{"compound": "K3As", "space_group": "P6_3/mmc", "method": "HSE06+D3", "ΔEf [eV atom⁻¹]": -0.44, "measured": "formation enthalpy = -190 kJ/mol, or -0.48 eV/atom (298 K, thermochemical tables)"}
{"compound": "Ni4FeCo3", "space_group": "Cm", "method": "PET-OMat-S (machine-learned potential)", "ΔEf [eV atom⁻¹]": -0.01}
{"compound": "Cs3NaBe2H8", "space_group": "P-3m1", "method": "r²SCAN", "ΔEf [eV atom⁻¹]": -0.34}
{"compound": "NbSmNaKO5", "space_group": "P4/nmm", "method": "r²SCAN", "remark": "doubtful: it includes the strain energy of another functional's geometry", "ΔEf [eV atom⁻¹]": -2.88}
{"compound": "BaY2CuO5", "space_group": "Pnma", "method": "GGA-PBEsol", "ΔEf [eV atom⁻¹]": -2.79, "measured": "formation enthalpy = -2660 kJ/mol (orthorhombic Pnma, 298 K, dissolution calorimetry)"}
{"compound": "AgMg2Sc", "space_group": "Cmcm", "method": "r²SCAN", "ΔEf [eV atom⁻¹]": -0.14}
{"compound": "rock-salt LuN", "method": "GGA-PBEsol", "ΔEf [eV atom⁻¹]": -1.93, "measured": "formation enthalpy = -339 kJ/mol (rock salt)"}
{"compound": "AlCuNaF6", "space_group": "C2/c", "method": "r²SCAN+U", "ΔEf [eV atom⁻¹]": -3.03}
{"compound": "MnSr2Br6", "space_group": "P2_1/c", "method": "r²SCAN+U+rVV10", "ΔEf [eV atom⁻¹]": -2.04}
{"compound": "Pd4Ca2Si3", "space_group": "Cmce", "method": "r²SCAN", "ΔEf [eV atom⁻¹]": -0.76}
{"compound": "Ir9CoFe2", "space_group": "P4/mmm", "method": "r²SCAN", "ΔEf [eV atom⁻¹]": -0.04}
{"compound": "CuBaAsS4", "space_group": "I-4", "method": "LDA", "remark": "doubtful: it includes the strain energy of another functional's geometry", "ΔEf [eV atom⁻¹]": -0.76}
{"compound": "Mo2BaO5", "space_group": "C2/m", "method": "r²SCAN", "ΔEf [eV atom⁻¹]": -2.41}
{"compound": "Ir2TiSc", "space_group": "Cmmm", "method": "r²SCAN+SOC", "remark": "doubtful: it includes the strain energy of another functional's geometry", "ΔEf [eV atom⁻¹]": -1.00}
{"compound": "Fe2Pd6Zn", "space_group": "Fmmm", "method": "r²SCAN", "ΔEf [eV atom⁻¹]": -0.25}
{"compound": "Ga2InSb3", "space_group": "I-4m2", "method": "r²SCAN", "ΔEf [eV atom⁻¹]": -0.22}
{"compound": "Ni2Se3", "space_group": "R-3m", "method": "r²SCAN", "remark": "doubtful: it includes the strain energy of another functional's geometry", "ΔEf [eV atom⁻¹]": -0.25}
{"compound": "Ga2InSr4", "space_group": "R-3m", "method": "r²SCAN", "ΔEf [eV atom⁻¹]": -0.37}
{"compound": "CaBa5", "space_group": "P-62m", "method": "HSE", "ΔEf [eV atom⁻¹]": 0.03}
{"compound": "Ga2SbS4", "space_group": "I4/m", "method": "optB86b-vdW", "remark": "doubtful: it includes the strain energy of another functional's geometry", "ΔEf [eV atom⁻¹]": -0.54}
{"compound": "Ni2CoMo2Si4", "space_group": "P3m1", "method": "PET-OMat-S (machine-learned potential)", "ΔEf [eV atom⁻¹]": -0.09}
{"compound": "Cd4In6Sb12Te", "space_group": "I-43m", "method": "r²SCAN", "ΔEf [eV atom⁻¹]": -0.12}
{"compound": "MnTeSe", "space_group": "P3m1", "method": "r²SCAN+rVV10", "ΔEf [eV atom⁻¹]": -0.54}
{"compound": "TcNa5O4F2", "space_group": "Amm2", "method": "r²SCAN", "ΔEf [eV atom⁻¹]": -2.11}